We ran DFT (r2SCAN) on Ac2 Ca1 O6 Zr1 (space group P2_1/c) and found that its calculated smallest direct gap including spin–orbit coupling (SOC) is 5.05 eV.

When Ca1 Se2 Sn1 (space group P4/nmm) is calculated with r2SCAN+rVV10, the calculated smallest direct gap including spin–orbit coupling (SOC) is 0.41 eV.

We ran DFT (r2SCAN) on Ir1 Rh1 Sn2 Ta2 (space group Pm) and found that its calculated smallest direct gap including spin–orbit coupling (SOC) is 1.14 eV.

We ran r2SCAN+rVV10 on Cl4 Cs2 Ge1 I2 (space group I4/mmm) and found that its calculated smallest direct gap including spin–orbit coupling (SOC) is 0.73 eV.

When BiGa2AlSe6 (space group C2/c) is calculated with r2SCAN+rVV10, the calculated smallest direct gap including spin–orbit coupling (SOC) is 1.57 eV.

When Bi1 I1 Se1 (Pnma) is measured, the smallest direct gap is 1.39 eV (film, room-temperature photoluminescence peak). We ran r2SCAN+rVV10 on Bi1 I1 Se1 (space group Pnma) and found that its calculated smallest direct gap including spin–orbit coupling (SOC) is 1.13 eV.

When Cs3TlAu6S5 (space group P31m) is calculated with r2SCAN+rVV10, the calculated smallest direct gap including spin–orbit coupling (SOC) is 2.55 eV.

When Ag1 Br6 Cs1 Sn1 (space group P312) is calculated with r2SCAN+rVV10, the calculated smallest direct gap including spin–orbit coupling (SOC) is 1.49 eV.

We ran r2SCAN+rVV10 on Cs1 S3 Ta1 (space group Pnma) and found that its calculated smallest direct gap including spin–orbit coupling (SOC) is 1.39 eV.